DFT results

| crystal | symmetry | case | method | remark | result | experimental value |
|---|---|---|---|---|---|---|
| TiAl | I41/amd | - | GGA-PBE | - | mean atomic volume 16.4 Å³/atom | - |
| tetragonal CoGaAl<sub>2</sub> | P4<sub>2</sub>/mnm | - | GGA-PBE | - | volumetric mass density 4.90 g/cm3; energy relative to the most stable decomposition products 9 meV atom⁻¹; crystal binding energy relative to isolated atoms 3.99 eV/atom; electronic DOS g(E<sub>F</sub>) 0.23 per eV per atom | - |
| orthorhombic lithium cobalt vanadate | Imma | - | r2SCAN+U+rVV10 | - | calculated smallest direct gap 2.50 eV | - |
| tetragonal KAuPo<sub>2</sub> | P4/mbm | - | r2SCAN+rVV10 | - | volumetric mass density 7.87 g/cm3; energy relative to the most stable decomposition products 43 meV atom⁻¹; crystal binding energy relative to isolated atoms 2.84 eV/atom | - |
| tetragonal NaPbO(OH) | P4/nmm | - | r2SCAN+rVV10 | - | mean atomic volume 13.9 Å³/atom | - |
| rhombohedral praseodymium(III) oxide | R-3c | - | HSE | 4f levels left out | calculated smallest direct gap 5.50 eV | - |
| Hg4S2SeTe | P1 | Cm order with 46% unlike pairs | GGA-PBEsol | - | unit-cell edge length a 4.314 Å; unit cell dimension b 7.478 Å; cell parameter along the c axis 7.502 Å; volumetric mass density 7.802 g/cm3; mean NN distance 2.593 Å | - |
| hexagonal Eu<sub>2</sub>HF<sub>3</sub> | P-62m | - | r²SCAN | - | volumetric mass density 6.86 g/cm3; energy relative to the most stable decomposition products 18 meV atom⁻¹; crystal binding energy relative to isolated atoms 4.78 eV/atom | - |
| RbK2Ag3Bi2 | R-3m | - | r²SCAN | - | volumetric mass density 5.72 g/cm3; energy relative to the most stable decomposition products -12 meV atom⁻¹; crystal binding energy relative to isolated atoms 2.30 eV/atom | - |
| tetragonal Fe<sub>2</sub>Co<sub>4</sub>BeB<sub>2</sub> | I4/mcm | - | r²SCAN | - | max. atomic moment 2.53 Bohr magnetons; magnetisation μ<sub>0M</sub> 1.55 T; absolute value of the spin polarization at E<sub>F</sub> 63 %; ferromagnetic stabilization energy relative to the lowest competing magnetic order 59 meV per magnetic atom | - |
| wurtzite AlN | P63mc | at 3 GPa | DFT-LDA | - | directionally averaged hole effective mass (harmonic mean) 0.664 mₑ | - |
| cubic Ba<sub>4</sub>PtSe<sub>3</sub> | Pm-3m | - | r2SCAN+rVV10 | - | mean atomic volume 35.1 Å³/atom | - |
| NaInPo2 | Pna21 | - | r2SCAN+rVV10 | - | E<sub>f</sub> -0.50 eV/atom | - |
| CaLa2ZrO6 | R3 | - | r²SCAN | - | mean atomic volume 15.4 Å³/atom | - |
| VO2 | Pmn21 | - | GGA-PBE | - | mean atomic volume 8.9 Å³/atom | VO2 (P21/c): volume = 9.84 Å³/atom (diffraction) |
| tetragonal LiPdSn<sub>4</sub> | I4/mcm | - | r²SCAN | - | volumetric mass density 7.40 g/cm3; crystal binding energy relative to isolated atoms 3.36 eV/atom; electronic DOS g(E<sub>F</sub>) 0.35 per eV per atom | - |
| rhombohedral ordered Ge<sub>0.5</sub>Si<sub>0.5</sub>C | R3m | +2.4% biaxial strain in the (0001) plane | GGA-PBEsol | - | aggregate compressional wave velocity V<sub>P</sub> 8.883 km/s; polycrystalline shear wave velocity 5.724 km/s; Debye temperature from elastic constants 815.7 K | - |
| orthorhombic VCr | Cmmm | no spin | r²SCAN | - | volumetric mass density 7.03 g/cm3; crystal binding energy relative to isolated atoms 4.00 eV/atom; electronic DOS g(E<sub>F</sub>) 0.92 per eV per atom | - |
| Bi4Te3Se3 | - | neutral Te-on-Se antisite (3-fold site) in a sheet, 20-atom cell | PBE+D3(BJ) | doubtful | electron affinity χ 4.72 eV | - |
| SbI3 | R-3c | - | r2SCAN+rVV10 | - | volumetric mass density 5.21 g/cm3; energy relative to the most stable decomposition products 62 meV atom⁻¹; crystal binding energy relative to isolated atoms 2.09 eV/atom | SbI3 (R-3): cohesive energy = 1.73 eV per atom (heats of formation); SbI3 (rhombohedral, R-3): density = 4.92 g/cm³ (298 K) |
| tetragonal K<sub>2</sub>SrP<sub>4</sub>O<sub>12</sub> | I-4 | - | PBEsol, Reuss's bound at 300 K | - | bulk modulus in the Reuss approximation at room temperature calculated with the PBEsol functional 22.6 GPa | - |
| hexagonal Zr<sub>5</sub>Sn<sub>3</sub>Si | P6<sub>3</sub>/mcm | - | a learned potential, quasi-harmonic to first order, on a structure that the potential relaxed and DFT didn't | - | MLIP-predicted CLTE at room temperature, averaged over the three axes 8.3 ppm/°C; linear thermal expansivity α averaged over 300–1000 K with a machine-learned force field 8.7 ppm/°C; Grüneisen parameter γ at room temperature (MLIP) 1.61; α<sub>V</sub> K<sub>T</sub> (300 K, ML potential) 3.00 MPa/K; α<sub>a</sub>(300 K) from a machine-learned interatomic potential 7.4 ppm/°C; b-axis CTE at room temperature (ML potential) 7.4 ppm/°C | - |
| KAgCuSe₂ | I4̄m2 | - | r²SCAN | - | E<sub>f</sub> -0.53 eV/atom | - |
| rutile-type rhodium dioxide | - | - | vdW-DF-cx | - | calculated electronic band gap 0.00 eV | - |